Computed values

compound & symmetry & case & experimental value & functional & remark & V/N [Å^3/atom] \\
\hline
Ge2BiSbTe5 & Cm & - & - & DFT-PBEsol & - & 30.7 \\
CsCl-type LuPd & - & - & volume = 20.04 Å³/atom (diffraction) & PET-OMATPES (a learned potential that was trained on r2SCAN), at its own relaxed structure and not DFT's & - & 19.8 \\
La2Ru12P7 & P-6 & - & - & DFT (r2SCAN) & - & 14.6 \\
ordered Zr$_{0.75}$Ti$_{0.25}$B$_{2}$ & No. 69 & - & - & DFT (r2SCAN) & - & 9.9 \\
NaTcO4 & P21/c & - & - & r2SCAN+rVV10 & - & 14.7 \\
HfZn$_{2}$Al & No. 123 & - & - & DFT (r2SCAN) & - & 16.1 \\
Sn$_{0.758}$Zr$_{0.242}$Se$_{2}$ & No. 164 & disordered solid solution & - & r2SCAN+rVV10 & - & 26.4 \\
Mo$_{0.85}$Pt$_{0.15}$S$_{2}$ & No. 160 & disordered solid solution & - & r2SCAN+rVV10 & - & 18.6 \\
YScPt$_{4}$Si$_{2}$ & No. 38 & - & - & DFT (r2SCAN) & - & 16.6 \\
HfMnAu6 & C2/m & +2.4% uniaxial strain along [010] & - & HISS & - & 17.7 \\
VFeCoGa & No. 216 & uniaxial strain ε = -1.6% along [001] & - & DFT-PBEsol & - & 11.3 \\
ordered Ga$_{0.6}$Al$_{0.4}$As$_{0.8}$Sb$_{0.2}$ & No. 8 & - & - & HISS & - & 23.7 \\
Sc4BiS3 & I4/mmm & +2% uniaxial strain along [110] & - & PET-OMAD-S (machine-learned potential) & - & 19.7 \\
trigonal Cs$_2$I$_6$U & P$\bar{3}$m1 & - & - & DFT (r2SCAN) & - & 48.0 \\
ordered Hf$_{0.5}$Ti$_{0.5}$In$_{0.5}$Al$_{0.25}$Ga$_{0.25}$ & No. 25 & superlattice with a 2 + 2 repeat & - & DFT-PBEsol & - & 18.2 \\
nickel hexathiohypodiphosphate & No. 12 & - & - & PBE+D3 & D3 may have made this false & 17.6 \\
YCuP & No. 187 & - & - & HISS & - & 17.5 \\
CrPd$_{3}$Au$_{2}$ & No. 65 & - & - & DFT (r2SCAN) & - & 15.7 \\
CaSn$_{2}$S$_{3}$ & No. 164 & - & - & hybrid DFT (HSE06) & - & 24.4 \\
K$_{3}$AsP$_{2}$ & No. 15 & - & - & DFT-PBEsol & - & 32.1 \\
NaGaAs & No. 12 & - & - & DFT (r2SCAN) & - & 23.2 \\
TiO2 & I4/mmm & - & TiO2 (P42/mnm): volume = 10.39 Å³/atom (diffraction) & DFT (r2SCAN) & - & 25.0 \\
NaPu4Br10 & I4/m & - & - & r2SCAN+U & - & 32.0 \\
Ir$_{2}$CuAl & No. 123 & - & - & PET-OMAD-S (machine-learned potential) & - & 13.0 \\
ZrVSi$_{2}$O$_{7}$ & No. 5 & FM spin arrangement & - & DFT (r2SCAN) & - & 11.7 \\
Zr$_{4}$AuGa & No. 124 & - & - & DFT (r2SCAN) & - & 20.8 \\
Nb$_{2}$Ru$_{3}$Sn & No. 65 & - & - & DFT (r2SCAN) & - & 16.0 \\
HfTaRu2 & P4/mmm & - & - & DFT (r2SCAN) & - & 16.3 \\
Cs$_{4}$B$_{6}$Bi$_{5}$Sb$_{6}$ & No. 196 & - & - & hybrid DFT (HSE06) & - & 37.3 \\
K4LiSn2N3 & P31m & - & - & DFT (r2SCAN) & - & 20.5 \\
Zn3SSeTe & Imm2 & -3% uniaxial strain along [010] & - & DFT-PBEsol & - & 22.7 \\
CuCoTe$_{6}$ & No. 148 & - & - & DFT (r2SCAN) & - & 24.8 \\